Computed values

r²SCAN+U run on Co₂B₂O₅ in P-1 finished: T_N = 28 K, magnetic ordering temperature in the mean-field approximation = 45 K, θ_CW = 16 K, spin wave (SW) bandwidth W_SW = 12 meV, maximum spin-wave velocity = 1.5 km s⁻¹, slowest magnon speed = 0.70 km s⁻¹; vs observed: Néel temperature = 45 K (by magnetisation and heat capacity, on a single crystal)
r²SCAN with HSE06 band edges run on YIn/AlGaN₂ (0001) interface (remark: this method failed its lab check) finished: E_c − E_F at the interface = 1.26 eV, E_F − E_v at the interface = 2.93 eV
DFT-r2SCAN run on MgAu₂Al in Fm-3m finished: interband ε_2 at 0.5 eV = 49, interband ε_2 at 0.75 eV = 22, interband ε_2 at 1 eV = 18, interband ε_2 at 1.25 eV = 15, interband ε_2 at 1.5 eV = 30, interband ε_2 at 2 eV = 29
r²SCAN with spin–orbit coupling run on VCr₂C₂ in Cmcm finished: Cr orbital magnetic moment (spin quantization axis along c) = -0.012 μB
rVV10 run on ordered Hf₀.₅Ti₀.₅SSe in C2/m, 2D slab, 1 layer finished: cleavage energy = 0.4 J/m2
DFT-PBEsol run on Rh₂Pd₃ in R-3m, +0.8% uniaxial strain along [1-100] finished: electronic DOS in a window of about ±0.2 eV centered on the Fermi energy = 1.710 states/eV per atom, energy relative to the unstrained structure = 0.625 meV atom⁻¹, tension-positive uniaxial stress = 1.991 GPa
DFT-r2SCAN run on Sc₂Ni₂Ga in Cmmm finished: 3d-projected electron count per Sc site in the occupied bands = 1.9, occupied Sc 3d band center relative to the Fermi level = -2.16 eV, 3d-projected electron count per Ni site in the occupied bands = 8.9, occupied Ni 3d band center relative to the Fermi level = -2.10 eV, 4s-projected electron count per Ga site in the occupied bands = 1.3, occupied Ga 4s band center relative to the Fermi level = -6.50 eV
DFT-r2SCAN run on TiNi2Pt in Cmcm finished: volume-normalized absorption cross section of a small nanosphere in water (400–700 nm) = 7.7 μm²/μm³, volume-normalized absorption cross section of a small nanosphere in water (700–1350 nm) = 2.1 μm²/μm³
DFT-r2SCAN run on InNiF₆ in R-3, +1.5% uniaxial strain along [0001] finished: cell parameter along the c axis = 13.94 Å, mass density = 4.676 g/cc, average nearest-neighbor distance = 1.921 Å, distance from indium to the closest atom in its first coordination shell = 2.084 Å, d_max from In to its first coordination shell = 2.084 Å, average transverse strain = -0.774 %
DFT-r2SCAN run on VMoNiIr in Pmmm (remark: metallic, and in good metals electrons carry most of the heat) finished: Pugh's ratio B/G = 2.13, longitudinal speed of sound = 6.01 km s⁻¹, transverse sound velocity = 3.23 km s⁻¹, average speed of sound = 3.61 km s⁻¹, Debye temperature (Θ_D) = 454 K, κ_L,min = 1.2 W/m-K
WC run on NaSrSb in F-43m finished: orientationally averaged effective hole mass (harmonic average) = 3.352 m0
r²SCAN+rVV10 run on MgCr₂S₄ in P-3m1 finished: EFG V_zz (Mg) = -0.47 ×10²¹ V/m², magnesium electric field gradient (EFG) asymmetry parameter = 0.00, absolute value of the nuclear quadrupole coupling constant of magnesium = 2.24 MHz, highest Mg NQR frequency = 0.672 MHz, EFG V_zz (Cr) = -0.36 ×10²¹ V/m², chromium electric field gradient (EFG) asymmetry parameter = 0.00